First-principles data

According to WC, a (001)-oriented surface of fcc copper (t_film = 3.6 Å) has a density of states N(E) averaged over approximately EF ± 0.2 eV of 0.339 states/eV per atom. At the DFT-PBEsol level, alpha-aluminum hydride (biaxially strained by +1.5% in the (0001) plane) shows a cell volume per atom of 8.2 Å³/atom. Experimentally, unstrained AlH3 (Pnnm) has a volume of 9.52 Å³/atom (293 K, diffraction). According to DFT-PBE, K2Sc4O7 in P-31m has a ΔHf of -3.02 eV per atom. According to DFT-r2SCAN, a (110)-oriented surface of AlCa6O2Sb in P4/mmm has a specific surface energy of 0.84 J m⁻². According to DFT-PBEsol, B2 PdCu in Pm-3m (-1.2% biaxial strain in the (001) plane) has an intrinsic resistivity at 300 K of 4.5 uOhm cm. In experiments on unstrained PdCu (Pm-3m), the resistivity is 5.48 μΩ cm (polycrystal, 295 K, resistometry). At the DFT-r2SCAN level, AsF9Sb2 in Ama2 shows a calculated Eg^dir of 5.76 eV. According to r²SCAN+U, rutile titanium dioxide in P4_2/mnm has a magnetic moment per atom of 0.00 μB per atom. According to DFT-HSE06, ISn in R-3m has a calculated band gap of 0.05 eV. At the r²SCAN+rVV10 level, InS2Y in R-3m shows a largest principal effective mass of holes of 0.56 m₀, an energy separation between the highest and second-highest valence bands at the VBM k-point of 1.67 eV, a minimum CB to CB+1 separation ΔE_min around the CBM of 0.08 eV, a minimum VB1–VB2 splitting over states near the VBM of 1.58 eV and a limited electron DOS mass of 2.29 m₀. According to DFT-r2SCAN, CaNdNi2 in Pmma has a cell volume per atom of 21.5 Å³/atom. According to DFT-r2SCAN, Sb2Te3 (antimony telluride) in P-3m1 has a conduction-band density of states effective mass of 0.55 m₀, a r2SCAN conduction-band effective mass in the lightest direction of 0.12 m₀, an effective mass m* of electrons along the axis of largest mass from the r²SCAN meta-GGA of 0.27 m₀, a CB to CB+1 separation ΔE at the CBM k-point of 0.36 eV, a hole density-of-states effective mass of 0.12 m₀ and a hole effective mass in the lightest direction of 0.12 m₀. Experiment gives Sb2Te3 (trigonal, R-3m) a hole mass of 0.34 m_e (density-of-states). According to DFT-r2SCAN, NiRu in P4/mmm has a density of states N(E) averaged over approximately EF ± 0.2 eV of 1.237 states/eV per atom, a Fermi velocity averaged over the Fermi surface of 4.031 10⁵ m/s, a directionally averaged bare plasma frequency of 7.617 eV, a bare in-plane plasma frequency ωp,ab of 7.779 eV, a c-axis Drude plasma frequency of 7.283 eV and a product of resistivity and electron mean free path, averaged over directions of 4.484 10⁻¹⁶ Ω m². According to MACE-MPA-0 (machine-learned potential), Ta3W in P4/mmm has a cell volume per atom of 17.7 Å³/atom. According to r²SCAN+rVV10, NaO6VW in R3 has a cell volume per atom of 11.8 Å³/atom. According to DFT-PBEsol, gamma-magnesium orthosilicate (biaxially strained by +1.6% in the (001) plane) has a ρ of 3.474 g/cm^3, a mean distance to the closest neighbouring atom of 1.786 Å, a minimum first-shell coordination distance d_min of O of 1.680 Å, a largest O–ligand distance in the first coordination shell of 1.680 Å and a (001) out-of-plane strain of -1.078 %. In experiments on Mg2SiO4 (ringwoodite (γ spinel), Fd-3m), the density is 3548 kg/m³, or 3.548 g/cm³ (290 K, high-pressure phase, value at zero pressure). At the DFT-r2SCAN level, BaIn2O4 in Fd-3m shows a magnetic moment per atom of 0.00 μB per atom. At the DFT-r2SCAN level, Na3NiH5 in Cmcm shows a ρ of 2.12 g/cm^3, a signed distance to the hull of all other phases (positive above) of 34 meV/atom and a crystal binding energy relative to isolated atoms of 2.39 eV per atom. At the DFT-PBE level, fcc hafnium shows a cell volume per atom of 22.6 Å³/atom. When Hf (P63/mmc) is measured, the volume is 22.38 Å³/atom (diffraction). At the PET-OMat-S (machine-learned potential) level, ordered AlAs0.5Sb0.5 in P-4m2 (+2.4% strain applied along the [001] axis) shows a strain energy of 2.832 meV/atom and a longitudinal stress in uniaxial tension (+) or compression (−) of 1.478 GPa. At the DFT-PBEsol level, K2MoO4 (potassium molybdate) in Fd-3m (remark: without LO-TO splitting) shows a highest phonon wavenumber at q = 0 (without LO–TO splitting) of 885 cm⁻¹. According to DFT-PBE, GeTiZr in R3m has a cell volume per atom of 20.5 Å³/atom. According to DFT (LDA), GaBP2 in P3m1 (remark: without LO-TO splitting) has a highest phonon wavenumber at q = 0 (without LO–TO splitting) of 721 cm⁻¹. At the PET-OMat-S (machine-learned potential) level, ω-titanium (biaxially strained by -0.5% in the (0001) plane) shows a cell volume per atom of 17.0 Å³/atom. Experiment gives unstrained Ti (P63/mmc) a volume of 17.66 Å³/atom (diffraction). At the PW91 level, Au (gold) in Fm-3m shows a cell volume per atom of 18.1 Å³/atom. As measured, Au (Fm-3m) has a volume of 16.88 Å³/atom (293 K, diffraction). At the DFT-r2SCAN level, Pr2O2Te in I4/mmm shows a ρ of 6.68 g/cm^3 and a signed distance to the hull of all other phases (positive above) of -183 meV/atom. According to DFT-PBEsol, rocksalt hafnium nitride in Fm-3m (biaxially strained by +2% in the (001) plane) has a ρ of 13.57 g/cm^3, a mean distance to the closest neighbouring atom of 2.235 Å, a minimum first-shell coordination distance d_min of N of 2.235 Å, a largest N–ligand distance in the first coordination shell of 2.296 Å and a (001) out-of-plane strain of -0.725 %. In the lab, unstrained HfN (fcc, Fm-3m) shows a density of 13.94 g/cm³. According to DFT-PBEsol, B1 rubidium iodide has a lattice parameter a of 7.292 Å, a ρ of 3.638 g/cm^3, a mean distance to the closest neighbouring atom of 3.646 Å and an average distance from I to its 6 nearest neighbors of 3.646 Å. Measurements on it find a = 7.342 Å (fcc, 298 K) and a density of 3.48 g/cm³. At the DFT-PBEsol level, CdTi in P4/nmm shows an intrinsic resistivity at 300 K of 22.2 uOhm cm. According to DFT-r2SCAN, AlMoSi in P3_112 has a magnetic moment per atom of 0.00 μB per atom. According to PET-OMAD-S (machine-learned potential), C7Si in P-43m has a Voigt–Reuss–Hill shear modulus of 309.9 GPa, a Hill Young's modulus EH of 711.0 GPa, a highest phonon frequency at q = 0 for the cell used in the calculation of 1223 cm⁻¹, a mixing energy relative to Si and C in the Fd-3m structure of 408.9 meV/atom, a ν_VRH of 0.147 and a calculated Vickers hardness (empirical relation) of 46.79 GPa. According to r²SCAN+rVV10, CaN4NaTa2 in R-3m has a ΔHf of -1.32 eV per atom. At the DFT-HSE06 level, BaCl5Pt in P-4m2 shows a calculated band gap of 0.34 eV.